DFT results

At the PET-MAD-S 1.6 (machine-learned potential) level, WO2 (tungsten dioxide) [Fm-3m, cubic] ((001) biaxial strain, ε = -0.5%) shows an atomic volume of 10 A^3/atom. Measurements on unstrained WO2 (P21/c) find a volume of 11.09 Å³/atom (diffraction).